{"formula": "AgCl6Rb2Tl", "sg": "No. 14", "xc": "r²SCAN+rVV10", "minimum Tl–Cl interatomic distance [Å]": 2.61, "minimum Ag–Cl interatomic distance [Å]": 2.65, "minimum Rb–Cl interatomic distance [Å]": 3.29}
{"formula": "In2S2ScTe2", "sg": "No. 8", "xc": "hybrid DFT (HSE06)", "computed electronic band gap [eV]": 0.00}
{"formula": "LiZnPO4·H2O", "sg": "No. 33", "xc": "DFT (r2SCAN)", "refractive index for light polarized along the a axis": 1.562, "refractive index for light polarized along the b axis": 1.556, "n (E ∥ c)": 1.584}
{"formula": "AgCl8Hg2Rb2", "sg": "No. 12", "xc": "r²SCAN+rVV10", "average on-site force constant of Rb [N/m]": 30, "average on-site force constant of Ag [N/m]": 138, "average on-site force constant of Hg [N/m]": 133, "average on-site force constant of Cl [N/m]": 66}
{"formula": "K3B6O10Cl", "sg": "R3m", "xc": "r²SCANh", "computed min. direct gap [eV]": 6.89, "calculated density [g/cm³]": 2.43, "energy above the convex hull of competing phases [meV per atom]": -9, "experimental value": "density = 2.428 g/cm³ (calculated from X-ray cell, X-ray diffraction)"}
{"formula": "GaTaZr", "sg": "No. 129", "xc": "DFT (PBEsol)", "ħω_p (directional average) [eV]": 4.569, "unscreened plasma energy in the basal plane [eV]": 5.060, "Drude plasma energy ħω_p along the c axis [eV]": 3.381, "direction-averaged resistivity scaling figure of merit (ρ0λ) [10⁻¹⁶ Ω m²]": 11.09, "ρλ perpendicular to the c-axis [10⁻¹⁶ Ω m²]": 9.231, "ρλ along the c-axis [10⁻¹⁶ Ω m²]": 18.54}
{"formula": "CuIrO6Sr2", "sg": "No. 87", "xc": "DFT (r2SCAN)", "convex hull distance ΔE_hull [meV per atom]": 0.0, "calculated density [g/cm³]": 7.14, "DFT+SOC formation energy [eV atom⁻¹]": -1.824}
{"formula": "ordered Zr0.5Ti0.5MnGe", "sg": "No. 26", "xc": "r²SCAN+DMFT at 600 K with a fixed double counting", "minimum of the magnetic-ion character at the VBM and at the CBM (DMFT, 0 if gapless or if the gap is set by a wide band) [%]": 0.00}
{"formula": "TiGeVO6", "sg": "P42nm", "xc": "r²SCAN+U", "formation energy from the elements [eV atom⁻¹]": -2.55}
{"formula": "Ge3W5", "sg": "No. 140", "case": "at T = 600 K", "xc": "DFT (r2SCAN)", "remark": "metallic, and in good metals electrons carry most of the heat; the lattice part leaves out scattering by electrons, so may be too high", "lattice thermal conductivity along the a axis [W/(m·K)]": 2.1, "phonon thermal conductivity along b [W/(m·K)]": 2.1, "lattice thermal conductivity κl in the c direction [W/(m·K)]": 2.8}
{"formula": "CaLi3N3Re", "sg": "No. 148", "xc": "DFT (r2SCAN)", "electron density-of-states effective mass [m_e]": 3.2, "NC (300 K) [cm^-3]": 1.4e+20, "energy separation to the next conduction band [eV]": 0.10, "valence-band hole effective mass [m_e]": 1.5, "effective hole mass for density of states calculations [m_e]": 4.1, "effective density of states for holes at T = 300 K [cm^-3]": 2.1e+20}
{"formula": "ordered Cs0.5Na2.5As", "sg": "No. 71", "xc": "hybrid DFT (HSE06)", "electron effective mass [m_e]": 0.12}
{"formula": "AgCuGa2O4", "sg": "P-6m2", "case": "interstitial O", "xc": "r²SCAN with HSE06 band edges", "donor level (+1/0) above Ev [eV]": 0.73, "donor level (+1/0) below Ec [eV]": 0.92}
{"formula": "In3La5Y", "sg": "No. 193", "xc": "DFT (r2SCAN)", "resistivity × MFP, worst axis [×10⁻¹⁶ Ω m²]": 41.1, "spin polarisation of the current [%]": 3}
{"formula": "2H-NbS2", "sg": "No. 194", "xc": "GFN1-xTB (tight binding)", "remark": "doubtful: it relaxed to a cell whose proportions differ from the given one's by over 8%", "V/N [A^3/atom]": 15.6}
{"formula": "InO3Y", "sg": "No. 185", "xc": "DFT (r2SCAN)", "V/N [A^3/atom]": 14.0, "experimental value": "volume = 13.86 Å³/atom (diffraction)"}
{"formula": "Sr3SnO(100)/GeSe(100), coincidence cell 2", "xc": "r²SCAN+rVV10", "smallest cross-interface atomic separation [Å]": 3.12, "interfacial dipole energy [eV]": -0.722}
{"formula": "MgSn2Y", "sg": "No. 139", "xc": "optB88-vdW", "remark": "doubtful: it includes the strain energy of another functional's geometry", "formation energy from the elements [eV atom⁻¹]": -0.36}
{"formula": "CrF5Sc", "sg": "No. 14", "xc": "r²SCAN+U", "V/N [A^3/atom]": 14.8}
{"formula": "Cd2Se3Zn", "sg": "No. 44", "case": "Se interstitial (Se_{i}), in the growth environment that most promotes this defect", "xc": "r²SCAN+rVV10 with HSE06 band edges", "formation energy in the +2 charge state with the Fermi level at the valence band maximum [eV]": 1.33, "formation energy in the +1 charge state with the Fermi level at the valence band maximum [eV]": 1.40, "formation energy in the 0 charge state with the Fermi level at the valence band maximum [eV]": 1.65, "formation energy in the -1 charge state with the Fermi level at the valence band maximum [eV]": 4.09}
{"formula": "MgLa2SiO6", "sg": "I4/m", "case": "+1.2% biaxial strain in the (001) plane", "xc": "DFT (r2SCAN)", "static dielectric constant": 27.5}
{"formula": "B8NbV7", "sg": "No. 5", "case": "+1% (001) biaxial strain", "xc": "DFT (r2SCAN)", "longest Nb bond length in the first coordination shell [Å]": 2.413, "out-of-plane strain ε⊥ for the (001) orientation [%]": -0.302}
{"formula": "AlI4Na", "sg": "No. 82", "xc": "DFT (PBEsol)", "C33 [GPa]": 5.83, "C44 [GPa]": 1.04, "VRH Poisson's ratio": 0.416, "longitudinal acoustic velocity (polycrystalline average) [km/s]": 1.282, "polycrystalline shear wave velocity [km/s]": 0.487, "Debye temperature from elastic constants [K]": 46.11}
{"formula": "Bi2O6PtZn", "sg": "No. 14", "xc": "DFT (r2SCAN)", "mh* (18° from a) [m_e]": 1.2, "mh at 18° to the (001) plane normal [m_e]": 3.8, "hole effective mass along [010] [m_e]": 5.0}
{"formula": "BaLa2Se4", "sg": "No. 62", "xc": "r²SCAN+rVV10", "electron effective mass along the b axis [m_e]": 0.57, "c-axis electron effective mass [m_e]": 0.62, "electron effective mass along the a axis [m_e]": 0.81}
{"formula": "CuNiTe3Zr", "sg": "No. 12", "xc": "DFT (r2SCAN)", "Ni-projected spin moment magnitude from a calculation with spin-orbit coupling [Bohr magnetons]": 0.51}
{"formula": "AsInS4", "sg": "No. 82", "case": "Sn atom occupying an In lattice site (SnIn), in the growth environment that most promotes this defect", "xc": "r²SCAN+rVV10 with HSE06 band edges", "remark": "further charges may be stable", "energy of defect formation with the Fermi level at the gap centre [eV]": 0.60}
{"formula": "n = 2 Ruddlesden–Popper O7Sr3Ti2", "case": "P atom occupying an O lattice site (PO) (site 1 of 3), substituted fraction x = 1/28", "xc": "DFT (PBEsol)", "net spin magnetisation per cell [Bohr magnetons]": 1, "maximum local spin moment [Bohr magnetons]": 0.396}
{"formula": "NiPo2", "sg": "P-3m1", "xc": "r²SCAN+rVV10", "bandwidth of hyperbolic dispersion [eV]": 0.00, "average interband ε₂ between 800 and 2500 nm": 38}
{"formula": "wurtz-stannite Cu2S4SiZn", "case": "+0.75% (001) biaxial strain", "xc": "DFT (r2SCAN)", "remark": "without LO-TO splitting", "maximum zone-center phonon frequency (no LO-TO splitting) [cm⁻¹]": 509}
{"formula": "α-N2SZr2", "case": "at T = 600 K", "xc": "DFT (r2SCAN)", "lattice thermal conductivity κL of an individual 100 nm crystallite along the a axis [W/(m·K)]": 7.2, "single-grain lattice thermal conductivity κl (b axis, 100 nm grain) [W/(m·K)]": 7.2, "lattice thermal conductivity along the c axis within a single 100 nm grain [W/(m·K)]": 3.2}
{"formula": "B4LaTi", "sg": "No. 191", "xc": "DFT (r2SCAN)", "resistivity × MFP, worst axis [×10⁻¹⁶ Ω m²]": 25.0}